Calculated properties

formula  symmetry  system  method  volume [Å³ per atom]  experimental value
UNa2O4  P2/m  -  r2SCAN+rVV10  14.9  UNa2O4 (Pccn): volume 14.49 Å³/atom (diffraction)
BaK3Cs4Cl8  R-3m  -  r2SCAN+rVV10  35.8  -
In4Se3  Pnnm  -  r2SCAN+rVV10  27.7  -
Pt2Ag3  Pm  -  r2SCAN  16.3  -
C5H5NO  P41212  under 6 GPa  rVV10  7.4  C5H5NO (P41212) at ambient pressure: volume 8.82 Å³/atom (295 K, diffraction)
TaTi2Si6  C222  -  r2SCAN  14.1  -
Rh6FeTa  P4/mmm  -  PBEsol  13.8  -
NbAgFr2S4  Fddd  -  r2SCAN+rVV10  33.0  -
YbNaCs2I6  Fm-3m  -  r2SCAN+rVV10  43.8  -
cubic perovskite ZrBaO3  -  -  LDA  14.3  volume 14.73 Å³/atom (diffraction)
Mn3Se2S4  P3m1  -  r2SCAN+rVV10  19.2  -
SnIrCa  P-62m  -  PBEsol  21.0  -
GaIr2Ti2Li2Si  P-4m2  -  r2SCAN  13.6  -
FeNb2P  P21/m  -  r2SCAN  14.7  -
Sn3TiS3Se5  P3m1  -  rVV10  24.8  -
C3H7NO2  P-1  -  HSE06+D3  9.0  volume 9.91 Å³/atom (diffraction)